## Ga8AuPd2 in #12
DFT-r2SCAN results
DOS(EF): 0.18 per eV per atom

## Mn3CrS6 in R-3, at 300 K
DFT-r2SCAN results
remark: metallic, and in good metals electrons carry most of the heat; the lattice part leaves out scattering by electrons, so may be too high
lattice thermal conductivity along the a axis within a single 100 nm grain: 2.0 W m-1 K-1
lattice thermal conductivity κL of an individual 100 nm crystallite along the b axis: 2.0 W m-1 K-1
single-grain lattice thermal conductivity κl (c axis, 100 nm grain): 1.7 W m-1 K-1

## Ba2PtAgZn in P21/m
DFT-r2SCAN results
unscreened intraband plasma energy: 2.64 eV
lowest principal unscreened plasma frequency: 1.93 eV
lowest volume plasmon energy Ep: 8.36 eV
localized surface plasmon resonance quality factor −ε1/ε2 at 633 nm: 0.22
solar absorptance of an opaque sample: 47 %
luminous transmittance T_lum for a 10 nm thin film: 40 %

## Sc5AsTe5 in #12
DFT-PBEsol results
D(E) averaged from about 0.4 eV below to about 0.4 eV above EF: 0.371 states/eV per atom

## RbAu3Se2 in P-3m1
r²SCAN+rVV10 results
B/G ratio: 2.41
longitudinal sound velocity vL: 1.98 km/s
transverse acoustic velocity: 1.02 km/s
average speed of sound: 1.15 km/s
Debye temperature TD: 113 K
minimum lattice thermal conductivity κ_min: 0.24 W m-1 K-1

## In3Au2RhGd3 in #189
DFT-r2SCAN results
zz component of the In electric-field-gradient tensor in its principal axis system: -2.55 ×10²¹ V/m²
EFG asymmetry parameter η at the In site: 0.51
magnitude of CQ(In): 47.6 MHz
highest In NQR frequency: 7.77 MHz

## SbGaO2Se in #99, +1.5% biaxial strain in the (001) plane, other dimensions held
DFT-PBEsol results
optical absorption threshold at 10 per micron: 2.166 eV
R(589 nm): 34.60 %
index of refraction n for 589 nm light: 3.809
absorption index k at 589 nm: 0.411
index of refraction n for 193 nm light: 1.462
absorption index k at 193 nm: 1.974

## MgCdZn2Se4 in I-4m2
PBEsol+U results
D(E) averaged from about 0.2 eV below to about 0.2 eV above EF: 0.186 states/eV per atom

## α-V2Mg2O7, -1% uniaxial strain along [010]
PET-OMAD-S (machine-learned potential) results
lowest q = 0 optical phonon frequency ν_opt (minus sign if imaginary): 110.9 1/cm

## amorphous Fe46Co38B16
DFT-r2SCAN results
remark: a learned potential made the glass
harmonic lattice specific heat CV at 100 K: 0.229 kJ/(kg K)
harmonic lattice specific heat CV at 150 K: 0.323 kJ/(kg K)
harmonic lattice specific heat CV at 200 K: 0.379 kJ/(kg K)
harmonic lattice specific heat CV at 250 K: 0.413 kJ/(kg K)
harmonic lattice specific heat CV at room temperature: 0.435 kJ/(kg K)
harmonic lattice specific heat CV at 400 K: 0.460 kJ/(kg K)

## In3Se2 in R-3m
r²SCAN+rVV10 results
average volume per atom: 27.3 Å^3/atom

## ordered GeS1.5Se0.5 in #6, +2% biaxial strain in the (100) plane
rVV10 results
lowest q = 0 optical phonon frequency ν_opt (minus sign if imaginary): 82.57 1/cm

## HfTi4Zn in P4/mmm
DFT-r2SCAN results
L* (CIELAB colour): 78
CIELAB a*: 4
CIE 1976 b* coordinate: 5
CIELAB chroma C*: 6

## MgBa2SbO6 in #225
DFT-r2SCAN results
O spin moment magnitude (with SOC): 0.16 μ_B
total spin moment (SOC included): 1.00 μB per formula unit

## Mg8B5N10I in Imma, C on N's site, site 16j at 0.14 0.12 0.1, in the growth that favours it most
r²SCAN with HSE06 band edges results
defect formation energy at mid-gap: 2.08 eV

## SnCPH3O3 in bilayer form
r²SCAN+rVV10 results
remark: this method failed a lab check: normal stiffness
normal stiffness: 36.2 GPa/nm

## C15H17N3O in #2
r²SCAN+rVV10 results
hull distance: 164 meV/atom
atomisation energy per atom: 4.90 eV atom⁻¹
density: 1.37 g cm⁻³

## ZnV2O6 in C2, Pd substituting for Zn, 1 in 4
SG4 results
remark: doubtful: it includes the strain energy of another functional's geometry
substitution energy E_sub: 2.33 eV

## CdZnCu2Pt4Sc8 in #10, -1.6% biaxial strain in the (001) plane
SevenNet-l3i5 (machine-learned potential) results
strain energy: 4.768 meV/atom
mean in-plane stress σ∥ (positive = tensile): -2.658 GPa

## Pt2Pd8V in #12
DFT-r2SCAN results
density of states at the Fermi energy including spin-orbit interaction: 1.02 per eV per atom

## ZnSe in #160
DFT-r2SCAN results
remark: without LO-TO splitting
ω_max(Γ): 228 1/cm
experimental value: ZnSe (zincblende, F-43m): highest zone-centre phonon 207 cm⁻¹ (Raman scattering)

## Pt4LaCa in #216, Ni on the Pt site, 1 in 16
DFT-r2SCAN results
D(E) averaged from about 0.4 eV below to about 0.4 eV above EF: 0.577 states/eV per atom

## Zn2InO6P in #15, n-type conduction
HSE06 with spin–orbit coupling results
max. power factor/τ (T = 300 K): 2.5 ×10¹⁰ W/(m K² s)
max. power factor/τ (T = 600 K): 6.8 ×10¹⁰ W/(m K² s)
max. power factor/τ (T = 900 K): 12 ×10¹⁰ W/(m K² s)

## AlVTi2 in #123
DFT-r2SCAN results
E_f: -0.26 eV atom⁻¹

## KLiBeF4 in P63, (10-10) surface, ending in LiBeF2 over F, from the bulk band edges
DFT-HSE06 results
conduction band minimum below the vacuum level: 0.98 eV

## Na3Pd3In2 in P-62m
DFT-r2SCAN results
volume-normalized absorption cross section of a small nanosphere in water (400–700 nm): 24 μm²/μm³
volume-normalized absorption cross section of a small nanosphere in water (700–1350 nm): 8.9 μm²/μm³

## Ni5Cu5Ti2 in #51, 2 + 2 superlattice
DFT-r2SCAN results
E_f: -0.16 eV atom⁻¹

## LaGeNO2 in #74
MACE-MPA-0+D3(BJ) (machine-learned potential) results
bulk modulus B0: 164 GPa

## V5As3 in I4/mcm, (110) surface, ending in half a plane of As over 2 V
DFT-r2SCAN results
outward shift δz of outer As atoms with respect to mid-slab: -0.10 Å

## C16H10Br2F4N2 in #2
r²SCAN+rVV10 shifted to the HSE06 gap results
direct absorption edge (α = 1 μm⁻¹): 3.89 eV
calculated absorption threshold measured from the band-gap energy: 0.09 eV
direct absorption edge (α = 10 μm⁻¹): 4.29 eV
α_dir(589 nm): 0.00 per μm
ideal solar cell efficiency η (thickness L = 0.5 μm, direct absorption): 0.1 %

## Zn4KAs3 in #166
DFT-r2SCAN results
hull distance: 8 meV/atom
atomisation energy per atom: 2.30 eV atom⁻¹
density: 5.00 g cm⁻³

## Al7Ag in #123
PET-OMAD-S (machine-learned potential) results
lowest q = 0 optical phonon frequency ν_opt (minus sign if imaginary): 82.66 1/cm